We ran r²SCAN+U on Ba3Fe2O7 (space group I4/mmm) (remark: the magnetic order is undecided) and found that its largest site-resolved magnetic moment is 3.52 μ_B, its μ$_{0M}$ is 0.56 T, its magnitude of the spin polarization at the Fermi level is 100 % and its ferromagnetic stabilization energy relative to the lowest competing magnetic order is 1 meV per magnetic atom.
When Mg$_{3}$PbSe$_{4}$ (space group Pm$\bar{3}$m, #221) is calculated with DFT-LDA, the longitudinal acoustic velocity (polycrystalline average) is 4.534 km/s, the v$_{t}$ (polycrystal) is 2.608 km/s and the θ$_{D}$^el is 307.0 K.
When MgO$_{2}$Zn (space group P4/mmm, #123) (under biaxial strain of +2.4% in the (001) plane, other dimensions fixed) is calculated with MS2, the theoretical smallest valence-to-conduction band gap at the same k-point is 2.682 eV. Experimentally, MgO2Zn (alloy, P63mc) has a band gap of 4.5 eV (film).
When cesium dithionate (space group P6$_{3}$mc, #186) is calculated with r2SCAN meta-GGA, the average volume per atom is 20.4 Å^3/atom. As measured, it has a volume of 20.19 Å³/atom (diffraction).
We ran DFT (PBEsol) on CuPt$_{3}$ (space group P$\bar{6}$m2, #187) (lattice fixed to that of Ru$_{3}$Cu) and found that its ab-plane ρ × λ is 4.540 10⁻¹⁶ Ω m² and its ρλ product along [001] is 7.868 10⁻¹⁶ Ω m².
When B2 cobalt aluminide (-0.5% (001) biaxial strain) is calculated with DFT (PBEsol), the ab-plane ρ × λ is 17.74 10⁻¹⁶ Ω m², the ρλ product along [001] is 15.78 10⁻¹⁶ Ω m², the E$_{strain}$ is 0.615 meV per atom and the ⟨σ$_{∥}$⟩ (tension positive) is -1.717 GPa.
We ran HSE06 hybrid DFT on NaTlPtSe2 (space group Cmc21) and found that its theoretical E$_{gap}$ is 0.89 eV.
We ran r²SCAN+rVV10 on Cl$_{5}$NNa$_{2}$ORu (space group Pmn2$_{1}$, #31) and found that its average volume per atom is 21.6 Å^3/atom.
We ran r²SCAN+rVV10 on Mo$_{3}$NaTe$_{3}$ (space group P6$_{3}$/m, #176) and found that its density is 6.76 g cm⁻³, its energy relative to competing phases is -62 meV per atom and its E$_{coh}$ is 4.29 eV per atom.
When Al$_{2}$N$_{4}$ScY (space group Cm, #8) is calculated with DFT (PBE), the average volume per atom is 11.2 Å^3/atom.
When InN$_{2}$Sc (space group P$\bar{4}$m2, #115) is calculated with DFT-LDA, the conduction-band effective mass is 0.28 mₑ.
We ran r2SCAN meta-GGA on potassium beryllium phosphate (space group R3, #146) and found that its density is 2.65 g cm⁻³, its energy relative to competing phases is 25 meV per atom and its E$_{coh}$ is 5.43 eV per atom.
We ran DFT (PBEsol) on Al$_{2}$BP$_{3}$ (space group I$\bar{4}$m2, #119) and found that its conduction-band effective mass is 0.33 mₑ.
When Rb2AgBiCl6 (space group Fm-3m) is calculated with HSE06@PBE, the theoretical smallest valence-to-conduction band gap at the same k-point is 3.908 eV.
We ran HSE06 hybrid DFT on ClI$_{2}$K (space group P2/m, #10) and found that its theoretical E$_{g}$ (direct) is 2.05 eV.
We ran r²SCAN+U on MnFe2O2F4 (space group P-421m) and found that its average volume per atom is 11.6 Å^3/atom.